DFT results

With r2SCAN+rVV10, we obtain for CoPtBr6 [C2/m, No. 12] (ISPIN = 1) a volume of 27 Å3/atom.

Calculations on Y2Ni3ZnSn4 [P-4m2, No. 115] with r²SCAN yield a volume of 20 Å3/atom.

With PBEsol, we obtain for La2Ge2Se [R-3m, No. 166] a volume of 25 Å3/atom.

With r²SCAN, we obtain for MgV2S6 [C2/m] (-3% biaxial strain in the (001) plane) a volume of 22 Å3/atom.

With r²SCAN, we obtain for Nb3N [Cmcm] a volume of 15 Å3/atom.

Calculations on CrAg3 [I4/mmm] with r2SCAN+rVV10 yield a volume of 17 Å3/atom.

Calculations on Sc3GaO [P63/mmc] with HSE06 yield a volume of 17 Å3/atom.

Calculations on Y2NiGaSi5 [Amm2, No. 38] with r²SCAN yield a volume of 18 Å3/atom.

With r²SCAN, we obtain for BaPt2Al2 [I4/mmm] a volume of 22 Å3/atom.

Calculations on Co4Ni3Pd [P4/mmm, No. 123] with r²SCAN yield a volume of 11 Å3/atom.

Calculations on Pd6Ag3Sn [P2/m, No. 10] with r²SCAN yield a volume of 16 Å3/atom.

Calculations on indium tantalate [Cmcm, No. 63] (ε_biax = -1.6% in the (001) plane) with optB88-vdW yield a volume of 15 Å3/atom. Measurements on unstrained InTaO4 (P2/c) find a volume of 11.98 Å³/atom (diffraction).

With r2SCAN+D3(BJ), we obtain for AsSe2 [R-3m] a volume of 23 Å3/atom.

With r2SCAN+rVV10, we obtain for NaTl3U2S6 [C2/m, No. 12] a volume of 26 Å3/atom.

With r²SCAN, we obtain for CsAu3Si2 [Pmmn, No. 59] a volume of 24 Å3/atom.

With vdW-DF-cx, we obtain for Ba2Lu2O5 [P4/mmm] (at 4 GPa) a volume of 16 Å3/atom.

Calculations on K3NaNp3Se8 [R-3m, No. 166] with r2SCAN+rVV10 yield a volume of 31 Å3/atom.

Calculations on IrBO3 [R-3c] with HSE06 yield a volume of 9 Å3/atom.

With r²SCAN, we obtain for a randomly mixed alloy of Co2Mn0.25V0.75Al [Fm-3m, No. 225] a volume of 12 Å3/atom.

Calculations on Ca3SnSe4 [R-3m, No. 166] with optB86b-vdW yield a volume of 26 Å3/atom.

With r²SCAN, we obtain for Pb2Pa2O7 [Cmmm] a volume of 15 Å3/atom.

With r²SCAN, we obtain for SrRuRhSb2 [I-4m2, No. 119] a volume of 23 Å3/atom.

With r²SCAN, we obtain for La2ON [R-3m] a volume of 18 Å3/atom.

Calculations on ordered TiSi0.5Ge1.5 [P3m1, No. 156] with optB88-vdW yield a volume of 24 Å3/atom.